First electron affinity
- rhenium (Re): 5.8 kJ/mol
- scandium (Sc): 17 kJ/mol
- ytterbium (Yb): no stable anion
- gadolinium (Gd): 20 kJ/mol